DFT results

Within DFT-PBEsol, α-elemental tin is found to have a compression modulus of 42 GPa. When it is measured, the bulk modulus is 43 GPa (diamond cubic (alpha)).
Within DFT-HSE06, Mn2OSe (space group I-42d) is found to have a calculated minimum direct band gap of 2.57 eV.
Ti2Mo2CN (space group I-4m2) was studied in DFT-r2SCAN, where its calculated band gap equals 0.00 eV.
CuAl2-type AgIn2 was studied in AM05, where its density of states N(E) averaged over approximately E_F ± 0.2 eV equals 0.399 states/eV per atom.